DFT results

## Co3PtSi8 (Pm-3m)
DFT (PBEsol) results
mean linear thermal expansivity at 300 K: 8.482 ppm/°C
Grüneisen γ(300 K): 1.707
heat capacity at constant pressure (300 K): 261.2 J/(mol K)
standard entropy at 298.15 K: 264.1 J/(mol K)

## V (Im-3m), started as bcc
DFT (PBEsol) results
mean linear thermal expansivity at 300 K: 8.063 ppm/°C
Grüneisen γ(300 K): 1.539
heat capacity at constant pressure (300 K): 24.59 J/(mol K)
standard entropy at 298.15 K: 30.00 J/(mol K)
experimental value: linear thermal expansion coefficient 8.3 10⁻⁶/K (286 to 373 K), Grüneisen parameter 1.3 (295 K, from tabulated expansion), heat capacity 24.9 J/(mol K) (bcc, 293 K), standard entropy 7.05 cal/(mol K) (bcc, 298 K)

## MgTe (F-43m)
DFT (PBEsol) results
mean linear thermal expansivity at 300 K: 3.587 ppm/°C
Grüneisen γ(300 K): 0.337
heat capacity at constant pressure (300 K): 47.00 J/(mol K)
standard entropy at 298.15 K: 77.76 J/(mol K)
experimental value: MgTe (phase not stated): standard entropy 74.48 J/(mol K) (298.15 K)

## CaMgTe2 (P4/mmm)
DFT (PBEsol) results
mean linear thermal expansivity at 300 K: 21.69 ppm/°C
Grüneisen γ(300 K): 2.064
heat capacity at constant pressure (300 K): 100.36 J/(mol K)
standard entropy at 298.15 K: 168.20 J/(mol K)

## MgO (F-43m)
DFT (PBEsol) results
mean linear thermal expansivity at 300 K: 5.241 ppm/°C
Grüneisen γ(300 K): 0.759
heat capacity at constant pressure (300 K): 36.62 J/(mol K)
standard entropy at 298.15 K: 29.92 J/(mol K)
experimental value: MgO (Fm-3m): linear thermal expansion coefficient 14 10⁻⁶/K (ceramic, average); MgO (periclase, Fm-3m): Grüneisen parameter 1.55 (single crystal, 298 K), heat capacity 37.8 J/(mol K) (300 K), standard entropy 26.94 J/(mol K) (298 K)

## B1 VC
r2SCAN meta-GGA results
mean linear thermal expansivity at 300 K: 6.695 ppm/°C
Grüneisen γ(300 K): 1.961
heat capacity at constant pressure (300 K): 35.84 J/(mol K)
standard entropy at 298.15 K: 28.82 J/(mol K)
experimental value: linear thermal expansion coefficient 7.3 10⁻⁶/K (NaCl type), heat capacity 32.3 J/(mol K) (B1), standard entropy 28.298 J/(mol K) (298 K)

## SrTe2 (I4/mcm)
PET-OMAD-S (machine-learned potential) results
mean linear thermal expansivity at 300 K: 20.77 ppm/°C
basal-plane linear expansion coefficient α⊥ at 300 K: 11.55 ppm/°C
linear thermal expansion coefficient parallel to the c axis at 300 K: 39.22 ppm/°C
Grüneisen γ(300 K): 1.847
heat capacity at constant pressure (300 K): 75.90 J/(mol K)
standard entropy at 298.15 K: 142.23 J/(mol K)

## CaMg3Te4 (Pm-3m)
r2SCAN meta-GGA results
mean linear thermal expansivity at 300 K: 22.25 ppm/°C
Grüneisen γ(300 K): 2.189
heat capacity at constant pressure (300 K): 201.36 J/(mol K)
standard entropy at 298.15 K: 331.44 J/(mol K)

## zinc-blende InP (F-43m)
DFT (PBEsol) results
mean linear thermal expansivity at 300 K: 4.392 ppm/°C
Grüneisen γ(300 K): 0.594
heat capacity at constant pressure (300 K): 45.32 J/(mol K)
standard entropy at 298.15 K: 64.68 J/(mol K)
experimental value: linear thermal expansion coefficient 4.75 10⁻⁶/K (288 to 923 K), Grüneisen parameter 0.6 (high-temperature value, thermal expansion), heat capacity 45.44 J/(mol K) (cubic), standard entropy 59.8 J/(mol K) (298 K)

## antiperovskite Ti3InC (Pm-3m)
DFT (PBEsol) results
mean linear thermal expansivity at 300 K: 6.799 ppm/°C
Grüneisen γ(300 K): 1.359
heat capacity at constant pressure (300 K): 107.35 J/(mol K)
standard entropy at 298.15 K: 121.95 J/(mol K)

## YCd (R-3m)
DFT (PBEsol) results
mean linear thermal expansivity at 300 K: 11.76 ppm/°C
Grüneisen γ(300 K): 1.363
heat capacity at constant pressure (300 K): 51.00 J/(mol K)
standard entropy at 298.15 K: 92.52 J/(mol K)

## MgZrN2 (R-3m)
PET-OMAD-S (machine-learned potential) results
mean linear thermal expansivity at 300 K: 9.626 ppm/°C
Grüneisen γ(300 K): 1.887
heat capacity at constant pressure (300 K): 77.52 J/(mol K)
standard entropy at 298.15 K: 66.80 J/(mol K)

## Be (P63/mmc)
r2SCAN meta-GGA results
mean linear thermal expansivity at 300 K: 9.391 ppm/°C
Grüneisen γ(300 K): 1.099
heat capacity at constant pressure (300 K): 15.41 J/(mol K)
standard entropy at 298.15 K: 8.479 J/(mol K)
experimental value: linear thermal expansion coefficient 12 10⁻⁶/K (hexagonal), Grüneisen parameter 1.2, heat capacity 15.77 J/(mol K) (293 K), standard entropy 2.3 cal/(mol K) (298 K)

## Ru (Fm-3m)
PET-OMAD-S (machine-learned potential) results
mean linear thermal expansivity at 300 K: 7.327 ppm/°C
Grüneisen γ(300 K): 2.462
heat capacity at constant pressure (300 K): 23.88 J/(mol K)
standard entropy at 298.15 K: 30.31 J/(mol K)
experimental value: Ru (hcp, P63/mmc): linear thermal expansion coefficient 6.4 10⁻⁶/K, heat capacity 24.06 J/(mol K) (298 K), standard entropy 28.9 J/(mol K) (298 K)

## Ca4H7F (P-43m)
DFT (PBEsol) results
mean linear thermal expansivity at 300 K: 13.51 ppm/°C
Grüneisen γ(300 K): 1.156
heat capacity at constant pressure (300 K): 168.7 J/(mol K)
standard entropy at 298.15 K: 159.6 J/(mol K)
birefringence (ne − no): 0.000

## Y3In2Ag (P-3m1)
DFT (PBEsol) results
mean linear thermal expansivity at 300 K: 12.56 ppm/°C
Grüneisen γ(300 K): 1.542
heat capacity at constant pressure (300 K): 152.52 J/(mol K)
standard entropy at 298.15 K: 281.88 J/(mol K)